Experimental results

Experiments find that GdCu3(OH)6Cl3 (trigonal kagome layered, P-3m1, Z = 1, 300 K, powder XRD) has a cell volume V of 225 Å³.
Experiments find that DyPt2Ge2 (CeAl2Ga2 type, I4/mmm, Z = 2) has a cell volume V of 184 Å³.
Experiments find that Co(OH)2 (CdI2 type (C6), P-3m1, 5 atoms per cell) has a cell volume V of 41 Å³.
Experiments find that SrTiO3 (Pm-3m, Z = 1, single crystal, pure crystal) has a cell volume V of 60 Å³.
Experiments find that LiCuP3O9 (P-1, 56 atoms per cell, diffraction) has a cell volume V of 671 Å³.
Experiment gives TbN (Fm-3m, 8 atoms per cell) a cell volume V of 119 Å³.
Experiments find that CaV3O7 (Pnma, Z = 4, 112 K, diffraction) has a cell volume V of 571 Å³.
Experiment gives (NbSe4)2I ((TaSe4)2I type, I422, Z = 4, single crystal, X-ray diffraction) a cell volume V of 1160 Å³.
Experiment gives Hg (A10, R-3m, hexagonal axes, 3 atoms per cell, 177 K) a cell volume V of 71 Å³.
Experiments find that LiMgSnPd (F-43m, Z = 4, powder X-ray diffraction) has a cell volume V of 264 Å³.
Experiments find that DyNiAl (ZrNiAl type, P-62m, Z = 3) has a cell volume V of 162 Å³.
Experiment gives In2Pd2O7 (pyrochlore, Fd-3m, 88 atoms per cell) a cell volume V of 976 Å³.
Experiment gives Cs5P5Se12 (P-4, 44 atoms per cell, 292 K, diffraction) a cell volume V of 1470 Å³.
Experiment gives CeSb (B1, Fm-3m, 8 atoms per cell) a cell volume V of 261 Å³.
Experiment gives K3As (DO18, P63/mmc, 8 atoms per cell) a cell volume V of 297 Å³.
Experiment gives AsClOF8 (Pna21, Z = 4, 100 K, diffraction) a cell volume V of 620 Å³.
Experiment gives CuH4Cl2O2 (Pmna, Z = 2, diffraction) a cell volume V of 226 Å³.
Experiment gives Ca10AgP7O28 (R3c, hexagonal axes, 276 atoms per cell, 293 K, diffraction) a cell volume V of 3520 Å³.
Experiments find that Ba2PdO2Cl2 (I4/mmm, 14 atoms per cell, 295 K, synchrotron powder XRD) has a cell volume V of 286 Å³.
Experiments find that La2TiZnO6 (P21/c, Z = 2, diffraction) has a cell volume V of 247 Å³.
Experiment gives NaAgN2O4 (Fdd2, 64 atoms per cell, diffraction) a cell volume V of 921 Å³.
Experiments find that Cu2CoSnSe4 (I-42m, 16 atoms per cell, 295 K, powder XRD) has a cell volume V of 364 Å³.
Experiments find that Sn4BRh6 (P63/mmc, Z = 2, diffraction) has a cell volume V of 371 Å³.
Experiments find that NaBO2 (R-3c, hexagonal axes, 72 atoms per cell, X-ray diffraction) has a cell volume V of 793 Å³.